First-principles data

We ran a hybrid's calculation of manganese's light (HSE06 ΔSCF on r²SCAN+U's structure, scaled to measurement) on orthorhombic calcium stannate and found that its Mn²⁺ photoluminescence (PL) energy is 2.045 eV.
We ran r2SCAN meta-GGA on 15R-silicon carbide (+2.25% shear deformation between [11-20] and [1-100]) and found that its electron band mass is 0.35 m_e. In the lab, unstrained SiC (15R, R3m) shows an electron mass of 1 m_e.
We ran r²SCAN+U and HSE06 on Ni3Sb4O6F6 in I-43m (remark: has imaginary modes) and found that its largest ω_LO among the polar modes is 775 cm^-1.
When tetragonal TaTiSi in P4/nbm (m/n superlattice, m = 2, n = 2) is calculated with PBEsol+DMFT, the maximum long-time d-shell magnetic moment in the paramagnetic phase is 0.102 Bohr magnetons, the maximum instantaneous local moment of a d shell is 1.632 Bohr magnetons and the quasiparticle mass renormalisation is 1.098.
When TaFeB3 in Cmcm is calculated with r2SCAN meta-GGA, the N_5d(E_F) of Ta in states/(eV·Ta atom) is 0.37, the N_3d(E_F) of Fe in states/(eV·Fe atom) is 0.83 and the N_2p(E_F) of B in states/(eV·B atom) is 0.062.
When monoclinic La11Cu4Si6 in C2/m is calculated with r2SCAN meta-GGA, the ⟨q_Bader⟩(La) is 1.22 e, the ⟨q_Bader⟩(Cu) is -0.77 e and the ⟨q_Bader⟩(Si) is -1.73 e.
When orthorhombic MgTi5In2 in Amm2 is calculated with r2SCAN meta-GGA, the Drude plasma energy ħΩ_p is 1.93 eV, the Fermi velocity v_F (rms) is 2.54 ×10⁵ m/s, the ρ·λ is 36.8 ×10⁻¹⁶ Ω m², the minimum plasma energy ħω_p is 1.55 eV, the max. plasma freq. is 2.34 eV and the electrical resistivity times electron mean free path (ρ·λ) for transport along the best axis is 25.3 ×10⁻¹⁶ Ω m².
When tetragonal Nb2MoCu in P4/mmm is calculated with r2SCAN meta-GGA, the lightness (L*) is 80, the CIELAB a* is 2, the CIELAB b* is 0.00 and the CIELAB chroma C* is 2.
We ran r²SCAN + SOC on hole carriers in monoclinic YAgW2O8 in C2/m and found that its thermopower S with 1e+18 carriers/cm³ at 600 K is 746 μV/K, its thermopower S with 1e+19 carriers/cm³ at 600 K is 548 μV/K, its thermopower S with 1e+20 carriers/cm³ at 600 K is 349 μV/K and its thermopower S with 1e+21 carriers/cm³ at 600 K is 150 μV/K.
We ran r2SCAN meta-GGA on tetragonal ZrTa2Al4 in I4/mmm and found that its ω_p is 2.2 eV, its Fermi-surface rms of the electron group velocity is 0.39 ×10⁶ m/s, its ħω_ln is 18 meV, its α²F(ω)/ω-weighted RMS phonon energy is 22 meV, its EPC constant λ × second moment of the phonon energy ⟨ω²⟩ is 85 meV² and its median phonon energy weighted by α²F(ω)/ω is 16 meV.
When cubic Tl2CuRhBr6 in Fm-3m is calculated with r²SCAN+rVV10, the number of electrons in occupied 6s states per Tl atom is 2.0, the occupied Tl 6s band center relative to the valence band maximum is -3.77 eV, the number of electrons in occupied 6p states per Tl atom is 0.8, the number of electrons in occupied 3d states per Cu atom is 9.7, the occupied Cu 3d band center relative to the valence band maximum is -1.30 eV and the number of electrons in occupied 4d states per Rh atom is 7.9.
We ran r²SCAN+U on Rb2Cu(CO3)2 in C2/m and found that its calculated lowest direct bandgap is 2.05 eV.
When tetragonal Sr2CrO3Cl in P4/nmm is calculated with HSE06 hybrid DFT, the calculated lowest direct bandgap is 3.92 eV.
When BaCaAu in Pbca is calculated with r2SCAN meta-GGA, the N_5d(E_F) of Ba in states/(eV·Ba atom) is 1.13, the N_3d(E_F) of Ca in states/(eV·Ca atom) is 0.53 and the N_5d(E_F) of Au in states/(eV·Au atom) is 0.038.
We ran r2SCAN meta-GGA on ZrSiO4 in I41/amd and found that its ρ is 4.63 g cm⁻³, its formation energy with respect to competing phases is -40 meV atom⁻¹ and its cohesive energy is 7.04 eV per atom. In experiments on it, the density is 4.65 g/cm³ (zircon).
We ran r²SCAN+D3(BJ) on monoclinic Hf2ZrSSe5 in Cm (remark: without LO-TO splitting) and found that its ω_max(Γ) is 294 cm^-1.
When tetragonal Sr2Au3In4Ga in P-4m2 is calculated with r2SCAN meta-GGA, the number of electrons in occupied 4s states per Ga atom is 1.2, the occupied Ga 4s band centre relative to E_F is -6.18 eV, the number of electrons in occupied 4p states per Ga atom is 2.3 and the occupied Ga 4p band centre relative to E_F is -3.07 eV.
When orpiment (arsenic(III) sulfide) (at T = 600 K) is calculated with r²SCAN+rVV10, the κ_L is 1.7 W/(m K), the k_L (no isotope scattering) is 1.7 W/(m K), the κ_lat (grain size 100 nm) is 1.4 W/(m K), the thermal diffusivity of the lattice is 0.97 mm²/s, the constant-volume volumetric heat capacity ρc_v is 1.71 MJ/(m³ K) and the anharmonic linewidth/frequency (heat-capacity-weighted, %) is 2.8.
We ran DFT (PBEsol) on monoclinic La2Zn2AlGa in Cm and found that its longitudinal sound velocity v_l (polycrystalline) is 4.271 km s⁻¹, its polycrystalline transverse sound velocity is 2.562 km s⁻¹ and its Debye temperature from elastic constants is 301.9 K.
When tetragonal TaNi5Zn2 in I4/mmm is calculated with r2SCAN meta-GGA, the nearest-neighbour bond length d(Ni–Zn) is 2.50 Å, the closest Ni–Ni contact distance is 2.55 Å and the nearest-neighbour bond length d(Ta–Ni) is 2.55 Å.
When In2GaScN4 in Amm2 is calculated with r2SCAN meta-GGA, the cell volume per atom is 14.3 Å3/atom.
When hexagonal terbium indate in P63cm is calculated with r2SCAN meta-GGA, the maximum longitudinal piezoelectric stress coefficient is 0.01 C/m², the longitudinal d_max is 0.2 pC/N, the largest shear piezoelectric modulus d is 0.3 pC/N, the hydrostatic charge coefficient d_h (absolute value) is 0.2 pC/N, the maximum longitudinal piezoelectric voltage coefficient is 1.9 mV m/N and the highest electromechanical coupling constant K² (thickness mode) is 0.0 %.
We ran HSE06 hybrid DFT on tetragonal CdZn3Se4 in P-4m2 and found that its high-frequency dielectric constant is 6.08, its real part of the refractive index is 2.47, its birefringence Δn is 0.013, its R (below E_g) is 0.179 and its electronic polarizability is 28.6 Å³ per formula unit.
When hexagonal ReIr in P-6m2 is calculated with r2SCAN meta-GGA, the interband ε_2 averaged over 800–2500 nm is 20.
We ran r²SCAN0 on tetragonal CdCoSnSe4 in I-4 (remark: not the ground state) and found that its cell volume per atom is 27.2 Å3/atom.
We ran r²SCAN+rVV10 on C12H5CrF10O2P in P-1 and found that its calculated lowest direct bandgap is 2.95 eV.
We ran r2SCAN meta-GGA on NiRh4ZnIn2 in P4/mmm and found that its cell volume per atom is 14.7 Å3/atom.
We ran r2SCAN meta-GGA on orthorhombic La2RuAg in Amm2 and found that its Drude plasma energy ħΩ_p is 3.52 eV, its Fermi velocity v_F (rms) is 5.06 ×10⁵ m/s, its ρ·λ is 20.8 ×10⁻¹⁶ Ω m², its minimum plasma energy ħω_p is 3.38 eV, its max. plasma freq. is 3.61 eV and its electrical resistivity times electron mean free path (ρ·λ) for transport along the best axis is 20.5 ×10⁻¹⁶ Ω m².
We ran r²SCAN+rVV10 on amorphous Zn58In42 oxide (remark: a learned potential made the glass; this method failed its lab check; its conductivities tend to be low) and found that its AF thermal conductivity at 100 K is 0.478 W/(m K), its AF thermal conductivity at 150 K is 0.613 W/(m K), its AF thermal conductivity at 200 K is 0.704 W/(m K), its AF thermal conductivity at 250 K is 0.765 W/(m K), its AF thermal conductivity at 400 K is 0.854 W/(m K) and its AF thermal conductivity at 500 K is 0.880 W/(m K).
When rhombohedral NaCeBe2H8 in R-3 is calculated with r2SCAN meta-GGA, the average Bader volume of Na is 9.6 Å3, the average Bader volume of Ce is 19.1 Å3, the average Bader volume of Be is 2.1 Å3 and the average Bader volume of H is 10.6 Å3.
When face-centered cubic Pd(110) grown on orthorhombic perovskite YScO3(100) is calculated with r²SCAN+rVV10, the shortest interatomic distance across the interface is 2.03 Å and the interfacial dipole energy is 0.84 eV.
When orthorhombic Ti5Al3 in Cmmm is calculated with r2SCAN meta-GGA, the bulk modulus B is 108 GPa.